According to r²SCAN+rVV10, 2H-ZnSe has a computed VBM–CBM gap of 1.93 eV. In the lab, ZnSe (P63mc) shows a band gap of 2.8 eV (wurtzite, 0 K, direct).
According to evGW0, HgGa₂GeAs₄ (I4̄2m) has a computed VBM–CBM gap of 0.50 eV.
At the DD-RSH-CAM with spin-orbit coupling level, BeTe (F4̄3m) shows a computed VBM–CBM gap of 2.61 eV. As measured, it has a band gap of 2.7 eV (zincblende).
According to HSE06, BaTeSe2 (P2/m) has a computed VBM–CBM gap of 0.78 eV.